Electron affinity
- Ru: 101 kJ/mol
- Rh: 110 kJ/mol
- Pd: 54 kJ/mol
- Ag: 126 kJ/mol
- Cd: no stable anion
- In: 37 kJ/mol